compound, space group, theory, result, experiment
SrPd2Zn5, Immm, r2SCAN, modulus of rigidity 20.8 GPa; Young's modulus E 56.3 GPa; lateral contraction ratio ν 0.35; theoretical density 7.09 g/cm3; bulk modulus 63.4 GPa, -
Bi2S3, R-3m, r²SCAN+rVV10, modulus of rigidity 21 GPa; Young's modulus E 53 GPa, Bi2S3 (Pnma): Young's modulus = 41.5 GPa
Hf3 O1 Zn1, Cmcm, r2SCAN, modulus of rigidity 89 GPa; Young's modulus E 226 GPa, -
Ge2 Mg1 Ni2 Y1, P3̄m1, r2SCAN, modulus of rigidity 60.9 GPa; Young's modulus E 155 GPa; lateral contraction ratio ν 0.27; theoretical density 6.38 g/cm3; bulk modulus 110 GPa; A_U 0.64, -
Nd3 Zn11, Immm, r2SCAN, modulus of rigidity 38.6 GPa; Young's modulus E 99.4 GPa; lateral contraction ratio ν 0.29; theoretical density 7.41 g/cm3; bulk modulus 77.8 GPa; A_U 0.63, -
N2 Y1 Zr1, P4/mmm, r2SCAN, modulus of rigidity 155 GPa; Young's modulus E 375 GPa; lateral contraction ratio ν 0.21; theoretical density 6.55 g/cm3; bulk modulus 214 GPa; A_U 0.05, -
C13H16Ru, P-1, r²SCAN+rVV10, modulus of rigidity 6.7 GPa; Young's modulus E 17.2 GPa; lateral contraction ratio ν 0.28; theoretical density 1.84 g/cm3; bulk modulus 13.0 GPa; A_U 1.3, -
Mo1 Nb8, I4/mmm, r2SCAN, modulus of rigidity 16.1 GPa; Young's modulus E 47.0 GPa; lateral contraction ratio ν 0.46; theoretical density 8.73 g/cm3; bulk modulus 182 GPa; A_U 20, -
Ba1 In1 Si1, Imma, r2SCAN, modulus of rigidity 32.5 GPa; Young's modulus E 77.9 GPa; lateral contraction ratio ν 0.20; theoretical density 5.35 g/cm3; bulk modulus 42.9 GPa; A_U 0.32, -
As1 Ba1 Bi1 Zn1, I4/mmm, r2SCAN, modulus of rigidity 27 GPa; Young's modulus E 67 GPa, -
Ba1 In2 Pd1, Cmcm, r2SCAN, modulus of rigidity 21.5 GPa; Young's modulus E 55.6 GPa; lateral contraction ratio ν 0.29; theoretical density 7.19 g/cm3; bulk modulus 40.8 GPa; A_U 0.99, -
As1 K1 Mo2 O12 V2, P1̄, r²SCAN+rVV10, modulus of rigidity 31 GPa; Young's modulus E 68 GPa, -
L10-ordered MnIr, -, r2SCAN, modulus of rigidity 151 GPa; Young's modulus E 370 GPa, -
Pt5Ag, Cmmm, r2SCAN, modulus of rigidity 66.3 GPa; Young's modulus E 182 GPa; lateral contraction ratio ν 0.37; theoretical density 19.3 g/cm3; bulk modulus 237 GPa; A_U 0.49, -
C₆H₁₃NO₄, P2/c, r²SCAN+rVV10, modulus of rigidity 7.8 GPa; Young's modulus E 20.0 GPa; lateral contraction ratio ν 0.28; theoretical density 1.26 g/cm3; bulk modulus 11.0 GPa; A_U 12, -
Sc2InS4, C2/m, r2SCAN, modulus of rigidity 25 GPa; Young's modulus E 65 GPa, -